{"compound": "Al3Ti2Zr3", "space_group": "P6_3/mcm, No. 193", "method": "r2SCAN", "density of states at the Fermi level [per eV per atom]": 0.97}
{"compound": "AlNiZr", "space_group": "Pnma, No. 62", "method": "r2SCAN", "maximum ρλ over the transport axes [×10⁻¹⁶ Ω m²]": 24.2}
{"compound": "La3CTe", "space_group": "Pnma", "method": "r2SCAN+rVV10", "Vzz at the C nucleus [×10²¹ V/m²]": -0.78, "ηQ(C)": 0.56, "Vzz at the Te nucleus [×10²¹ V/m²]": -9.41, "ηQ(Te)": 0.62}
{"compound": "GaY5S5", "space_group": "C2/m, No. 12", "method": "r2SCAN", "C46 [GPa]": -0.9}
{"compound": "Au4BaGe12", "space_group": "Im-3, No. 204", "method": "r2SCAN", "DOS(EF) (with SOC) [per eV per atom]": 0.26}
{"compound": "LiP", "space_group": "P2_1/c, No. 14", "method": "r2SCAN + spin-orbit coupling", "remark": "The undoped crystal's own electrons and holes change the coefficient by 10 μV/K or more up to 10¹⁸ per cm³ at 900 K, and the second set's often at heavier doping and lower temperature too. Those values hang on the gap, and on giving electrons and holes the same relaxation time. r2SCAN usually makes a gap too narrow. HSE06 gives these bands a gap of 1.49 eV", "intrinsic conductivity per unit relaxation time (σ/τ) along the best-conducting principal axis at T = 600 K [×10¹⁸ per Ω m s]": 0.00022, "intrinsic conductivity per unit relaxation time (σ/τ) along the best-conducting principal axis at T = 900 K [×10¹⁸ per Ω m s]": 0.014, "σ/τ (no doping, second principal direction, T = 600 K) [×10¹⁸ per Ω m s]": 0.00019, "σ/τ (no doping, second principal direction, T = 900 K) [×10¹⁸ per Ω m s]": 0.013, "relaxation-time-normalized conductivity at 600 K (undoped, third-highest principal value) [×10¹⁸ per Ω m s]": 8.8e-05, "relaxation-time-normalized conductivity at 900 K (undoped, third-highest principal value) [×10¹⁸ per Ω m s]": 0.0054}
{"compound": "P-3m1 Ni2In3(01-11) on Fm-3m TiN(100)", "method": "r2SCAN+rVV10", "work of separation per unit area [J/m2]": 1.66, "shortest nearest-neighbour distance across the interface [Å]": 1.93, "Φ(film) − Φ(substrate) [eV]": 1.44}
{"compound": "β-Li3PO4", "space_group": "Pmn2_1, No. 31", "method": "r2SCAN", "B/G": 1.69, "longitudinal sound velocity [km/s]": 7.42, "shear-wave speed cs [km/s]": 4.27, "vm [km/s]": 4.74, "Debye temperature θD [K]": 665, "κ_min [W m⁻¹ K⁻¹]": 2.0}
{"compound": "Bi2IrO5(O2)", "space_group": "P1", "method": "r2SCAN+rVV10", "mean atomic volume [Å³/atom]": 12.6}
{"compound": "Ag4BaSe3", "space_group": "Cmcm, No. 63", "method": "r2SCAN", "NN Ag–Se separation [Å]": 2.60, "NN Ba–Se separation [Å]": 3.38}
{"compound": "LaLuO3", "space_group": "P2/c", "system": "2 + 2 superlattice", "method": "HSE06", "calculated band gap [eV]": 5.32, "experiment": "LaLuO3 (perovskite, Pnma): optical gap = 5.6 eV"}
{"compound": "NbB2", "space_group": "R-3m, No. 166", "method": "PBEsol", "remark": "without LO-TO splitting", "highest Γ-point phonon frequency [cm-1]": 668}
{"compound": "ZrVB4", "space_group": "P6/mmm", "method": "r2SCAN", "Vzz at the Zr nucleus [×10²¹ V/m²]": 4.75, "ηQ(Zr)": 0.00, "magnitude of the Zr quadrupole coupling constant [MHz]": 20.2, "max. NQR freq. (Zr) [MHz]": 6.06, "Vzz at the V nucleus [×10²¹ V/m²]": -0.34, "ηQ(V)": 0.00}
{"compound": "AlCaH5", "space_group": "P2_1/c, No. 14", "method": "r2SCAN", "one-dimensional rms displacement of Ca atoms at 0 K [Å]": 0.054, "one-dimensional rms displacement of Al atoms at 0 K [Å]": 0.054, "one-dimensional rms displacement of H atoms at 0 K [Å]": 0.140}
{"compound": "β-Si3N4", "space_group": "P6_3/m, No. 176", "system": "oxygen-oxygen pair (O_N–O_N)", "method": "r2SCAN", "remark": "the host may rearrange around O_N–O_N(-2)", "metastable trap level Et − Ev (2-/-) [eV]": 3.38}
{"compound": "FeSeS", "space_group": "P21/c", "method": "r2SCAN shifted to the HSE06 gap", "calculated onset energy in excess of the band gap Eg [eV]": 0.50, "direct absorption onset at α = 10 μm⁻¹ [eV]": 2.50, "α at 589 nm (direct transitions only) [per μm]": 0.00, "limiting efficiency of a 0.5-micrometre-thick solar cell based on the direct absorption spectrum [%]": 11.1}
{"compound": "BiRh4La2Sb3", "space_group": "P-4m2, No. 115", "method": "r2SCAN", "partial DOS of La 5d states at EF per eV and La atom": 0.62, "partial DOS of La 4f states at EF per eV and La atom": 0.11, "partial DOS of Rh 4d states at EF per eV and Rh atom": 0.57, "partial DOS of Bi 6s states at EF per eV and Bi atom": 0.068, "partial DOS of Bi 6p states at EF per eV and Bi atom": 0.21, "partial DOS of Sb 5s states at EF per eV and Sb atom": 0.030}
{"compound": "orthoferrite FeSmO3", "space_group": "Pnma, No. 62", "method": "AM05", "lattice parameter a [Å]": 5.639, "b [Å]": 7.614, "cell parameter along the c axis [Å]": 5.315, "experiment": "a = 5.595, b = 7.707, c = 5.399 Å (powder XRD, on the paper's own axes)"}
{"compound": "KCs2F3", "space_group": "Immm, No. 71", "method": "r2SCAN", "calculated minimum direct band gap [eV]": 6.24}
{"compound": "Sc2Pd2Zn3", "space_group": "C2/m", "method": "r2SCAN", "shear modulus μ [GPa]": 36.9, "modulus of elasticity in tension [GPa]": 99.5, "Poisson's ratio σ": 0.35, "crystal density [g/cm3]": 7.07, "modulus of hydrostatic compression [GPa]": 108, "universal anisotropy index A^U": 0.89}
{"compound": "Y3CdO", "space_group": "Pm-3m", "method": "r2SCAN+rVV10", "crystal density [g/cm3]": 6.09, "formation energy ΔEcp relative to the most competing phases [meV per atom]": -15, "cohesive energy of the solid [eV/atom]": 4.93, "electronic DOS g(EF) [per eV per atom]": 0.38}
{"compound": "SnSr2BaSe4", "space_group": "Imma, No. 74", "method": "r2SCAN+rVV10", "C44 [GPa]": 16.9, "C55 [GPa]": 17.0, "C66 [GPa]": 48.2}
{"compound": "rock-salt BaTe", "space_group": "Fm-3m, No. 225", "system": "interstitial tellurium", "method": "r2SCAN+rVV10 with HSE06 band edges", "number of unpaired electrons per defect of charge +2": 0.00, "number of unpaired electrons per defect of charge +1": 1, "number of unpaired electrons per defect of charge 0": 0.00}
{"compound": "Co2V2O11Se2", "space_group": "P2_1/m, No. 11", "method": "r2SCAN+U", "magnitude of the V quadrupole coupling constant [MHz]": 4.72, "max. NQR freq. (V) [MHz]": 0.905}
{"compound": "Ga5Ag5Sr2", "space_group": "Pmmm, No. 47", "method": "r2SCAN", "partial DOS of Sr 4d states at EF per eV and Sr atom": 0.48, "partial DOS of Ag 4d states at EF per eV and Ag atom": 0.054, "partial DOS of Ga 4s states at EF per eV and Ga atom": 0.057, "partial DOS of Ga 4p states at EF per eV and Ga atom": 0.40}
{"compound": "VSr5N5", "space_group": "Pbcm, No. 57", "method": "r2SCAN", "electron effective mass along b [m0]": 0.50, "electron effective mass along [001] [m0]": 0.59, "electron mass parallel to the a-axis [m0]": 0.66}
{"compound": "Ga2InSc3", "space_group": "P4/mmm, No. 123", "method": "r2SCAN", "density of states at the Fermi level [per eV per atom]": 0.56}
{"compound": "IrSnTe", "space_group": "P2_1, No. 4", "system": "119Sn Mössbauer spectrum", "method": "r2SCAN", "average Mössbauer isomer shift (IS) referenced to CaSnO3 or SnO2 [mm/s]": 1.98}
{"compound": "SnHfO4", "space_group": "I-4m2, No. 119", "method": "r2SCAN", "one-dimensional rms displacement of Hf atoms at 0 K [Å]": 0.027, "one-dimensional rms displacement of Sn atoms at 0 K [Å]": 0.029, "one-dimensional rms displacement of O atoms at 0 K [Å]": 0.056}
{"compound": "Na2TbScSe4", "space_group": "P2/m", "method": "r2SCAN", "remark": "4f levels left out", "E_above_hull [meV per atom]": 12, "crystal density [g/cm3]": 4.82}
{"compound": "Al2GaScN4", "space_group": "P3m1, No. 156", "method": "r2SCAN", "lowest q = 0 optical phonon frequency ν_opt (minus sign if imaginary) [cm-1]": 115.0, "lattice thermal conductivity (κxx + κyy + κzz)/3 at 300 K [W m⁻¹ K⁻¹]": 73.18, "lattice thermal conductivity perpendicular to the c axis at 300 K [W m⁻¹ K⁻¹]": 93.40, "c-axis phonon thermal conductivity κph at T = 300 K [W m⁻¹ K⁻¹]": 32.73, "mean phonon thermal conductivity κph at 300 K, excluding phonon-isotope scattering [W m⁻¹ K⁻¹]": 74.85}
{"compound": "BeCu2GeSe4", "space_group": "I-4, No. 82", "method": "r2SCAN", "magnetic moment [μ_B/atom]": 0.00}